DFT results

Calculations on a random alloy of Cu0.254Al0.746 (Fm-3m) with r2SCAN yield an average first-neighbour Cu–Cu interatomic distance of 2.76 angstrom, an average Cu–Al nearest-neighbor distance of 2.70 angstrom and an average first-neighbour Al–Al interatomic distance of 2.78 angstrom. Calculations on free carriers (electrons) in monoclinic tantalum pentoxide (C2) with r2SCAN with spin–orbit coupling yield a thermopower at 600 K for a doping level of 1e+18 cm⁻³ of -694 uV/K, a thermopower at 600 K for a doping level of 1e+19 cm⁻³ of -496 uV/K, a thermopower at 600 K for a doping level of 1e+20 cm⁻³ of -302 uV/K and a thermopower at 600 K for a doping level of 1e+21 cm⁻³ of -138 uV/K. Calculations on holes in Ag3PTe4 (Pmn21) with HSE06 with spin–orbit coupling yield a thermopower at 600 K for a doping level of 1e+18 cm⁻³ of 450 uV/K, a thermopower at 600 K for a doping level of 1e+19 cm⁻³ of 277 uV/K, a thermopower at 600 K for a doping level of 1e+20 cm⁻³ of 125 uV/K and a thermopower at 600 K for a doping level of 1e+21 cm⁻³ of 75 uV/K. With SevenNet-0 (machine-learned potential), we obtain for rhombohedral rubidium hexafluoroiridate(V) (R-3m) (using the KIrF6 cell parameters) a minimum optical phonon frequency ω_min at the Γ point (imaginary modes negative) of -54.06 1/cm. As measured, Al2SiO5 (Pnma) has a thermal conductivity of 9.08 W/(m K) (sillimanite, 298 K, natural) and a thermal conductivity of 9.1 W/(m K) (sillimanite, 293 K). Calculations on sillimanite (Al2SiO5) (T = 300 K) with r2SCAN yield a lattice thermal conductivity κ_L in the a direction of 14 W/(m·K), a lattice thermal conductivity along the b axis of 30 W/(m·K) and a κ_lat (c axis) of 13 W/(m·K). Measurements on Cs2AgF4 (I4/mmm) find a volume of 21.27 Å³/atom (diffraction). Calculations on orthorhombic Cs2AgF4 (Cmce) with HSE06+D3 yield a cell volume per atom of 21 A^3/atom. With r2SCAN, we obtain for the 119Sn Mössbauer spectrum of tetragonal Ta2RuPdSn2 (I-42d) a Sn isomer shift relative to CaSnO3 or SnO2 of 1.41 mm/s, a quadrupolar splitting for Sn of 0.34 mm/s, an EFG V_zz (Sn) of -3.73 ×10²¹ V/m² and an EFG asymmetry parameter η at the Sn site of 0.84. With r2SCAN with independent particles and HSE06's gap, where absorption reaches 1 per μm, we obtain for gamma′-GaSe (R-3m) a photon energy at which the absorption coefficient reaches 1 μm⁻¹ of 1.93 eV. Calculations on tetragonal ScNi2Ag (P4/mmm) with r2SCAN yield a mean Bader atomic volume of scandium of 9.9 Å³, a mean Bader atomic volume of nickel of 14.5 Å³ and a mean Bader atomic volume of silver of 17.5 Å³. Calculations on tetragonal La3AcCu2O8 (P4mm) with HSE06 yield a maximum magnitude of the atomic-sphere moment μ(Cu) of 0.65 μB. With r2SCAN, we obtain for HfZr3C2 (P-3m1) an ω_p of 2.79 eV, a Fermi velocity v_F (rms) of 3.12 ×10⁵ m/s, a ρ_0λ product of 21.0 ×10⁻¹⁶ Ω m², a minimum plasma energy ħω_p of 2.03 eV, a maximum plasma frequency of 3.10 eV and a resistivity scaling figure of merit ρλ for the best axis of 18.2 ×10⁻¹⁶ Ω m². Calculations on monoclinic C10H22N4O10 (C2) with r2SCAN+rVV10 yield a ΔE_hull of 71 meV/atom, an E_coh per atom of 4.51 eV/atom and a crystal density of 1.53 g cm⁻³. With SOGGA, we obtain for orthorhombic ordered Sn0.5Ge0.5 (Pmma) (under 4 GPa pressure) a near-Fermi-level density of states (DOS, window half-width ≈ 0.2 eV) of 0.073 states/eV per atom. Calculations on NiGe2O6 (P42/mnm) with HSE06 yield a calculated minimum vertical gap between the valence and conduction bands of 1.61 eV. With MACE-MPA-0 (machine-learned potential), we obtain for tetragonal HfTiMoCu (P4mm) a cell volume per atom of 17 A^3/atom. Calculations on a F atom occupying a Se lattice site (F_{Se}) in triclinic In3AsSe6 (P-1) (site multiplicity 2, Wyckoff letter i, coordinates 0.26, 0.95, 0.09) with r2SCAN+rVV10 with HSE06 band edges yield a zero-phonon transition energy for electron capture by the q = 0 defect of 0.85 eV, a Franck-Condon shift d_FC for capture of an electron by a center of charge 0 of 0.58 eV, a ⟨ħω⟩ (e⁻ capture, initial q = 0) of 17 meV, a lower-bound Huang-Rhys factor for capture of an electron by the defect with charge 0 of 35.3 and a classical ΔE_b for nonradiative electron capture at charge 0 of 0.03 eV.